{"compound": "ordered Zn0.5Mg0.5Se0.25Te0.75", "space_group": "No. 160", "system": "uniaxial [11-20] strain of -2%", "method": "PET-MAD-S 1.6 (machine-learned potential)", "cell volume per atom [A^3/atom]": 29.0}
{"compound": "InAl2P3", "space_group": "Cc", "method": "r2SCANh", "cell volume per atom [A^3/atom]": 22.0}
{"compound": "Al1 Ge2 Hf2", "space_group": "No. 12", "method": "HSE06 hybrid DFT", "cell volume per atom [A^3/atom]": 17.8}
{"compound": "He1 Hf3 N6 Sc2", "space_group": "No. 12", "method": "r2SCAN meta-GGA", "cell volume per atom [A^3/atom]": 11.7}
{"compound": "ordered Ba0.5Sr0.5Hg2", "space_group": "No. 191", "method": "r2SCAN meta-GGA", "cell volume per atom [A^3/atom]": 30.6}
{"compound": "RuPtBe2", "space_group": "Fm-3m", "method": "r2SCAN+rVV10", "cell volume per atom [A^3/atom]": 10.8}
{"compound": "cubic LaH2", "method": "DFT-LDA", "cell volume per atom [A^3/atom]": 14.3, "experiment": "volume 15.17 Å³/atom (diffraction)"}
{"compound": "BaGe2O4", "space_group": "P21/c", "method": "r2SCAN meta-GGA", "cell volume per atom [A^3/atom]": 16.9}
{"compound": "CdBi2", "space_group": "I4122", "method": "r2SCAN+rVV10", "cell volume per atom [A^3/atom]": 34.0}
{"compound": "Cl6 Li2 Na1 Y1", "space_group": "No. 146", "method": "r2SCAN meta-GGA", "cell volume per atom [A^3/atom]": 23.0}
{"compound": "As2 Co1 La1 Ru1", "space_group": "No. 119", "method": "r2SCAN+SOC", "cell volume per atom [A^3/atom]": 18.4}
{"compound": "B1 N1", "space_group": "No. 187", "method": "DFT-LDA", "cell volume per atom [A^3/atom]": 8.6, "experiment": "B1 N1 (F-43m): volume 5.91 Å³/atom (diffraction)"}
{"compound": "Co1 Ge2", "space_group": "No. 64", "method": "DFT (PBEsol)", "cell volume per atom [A^3/atom]": 14.0}
{"compound": "ordered Rb0.25K0.75H", "space_group": "No. 139", "method": "r2SCAN meta-GGA", "cell volume per atom [A^3/atom]": 23.8}
{"compound": "Pt1 Te6 V2", "space_group": "No. 12", "method": "r2SCAN+rVV10", "cell volume per atom [A^3/atom]": 25.6}
{"compound": "As4 Ni3 Pd1 Ti1 Zr2", "space_group": "No. 6", "method": "r2SCAN meta-GGA", "cell volume per atom [A^3/atom]": 16.3}
{"compound": "HfTiRhCu3", "space_group": "P4mm", "method": "DFT (PBEsol)", "cell volume per atom [A^3/atom]": 14.2}
{"compound": "Au2 Pt2 Zn3", "space_group": "No. 12", "method": "r2SCAN meta-GGA", "cell volume per atom [A^3/atom]": 16.1}
{"compound": "F1 I4 Pa1", "space_group": "No. 87", "method": "r2SCAN+rVV10", "cell volume per atom [A^3/atom]": 39.8}
{"compound": "Cd2 Mg1 S3", "space_group": "No. 71", "method": "HSE06 hybrid DFT", "cell volume per atom [A^3/atom]": 19.5}
{"compound": "Zn2SeS", "space_group": "R3m", "method": "HSE06 hybrid DFT", "remark": "doubtful: the cell may not be fully relaxed", "cell volume per atom [A^3/atom]": 18.1}
{"compound": "Mg3TaPt4", "space_group": "P4/mmm", "method": "r2SCAN meta-GGA", "cell volume per atom [A^3/atom]": 15.7}
{"compound": "Ag1 Np1 O6 Pd1", "space_group": "No. 15", "method": "r2SCAN meta-GGA", "cell volume per atom [A^3/atom]": 13.1}
{"compound": "Ca1 O4 Sc2", "space_group": "No. 59", "method": "r2SCAN meta-GGA", "cell volume per atom [A^3/atom]": 13.4, "experiment": "Ca1 O4 Sc2 (Pnma): volume 11.80 Å³/atom (diffraction)"}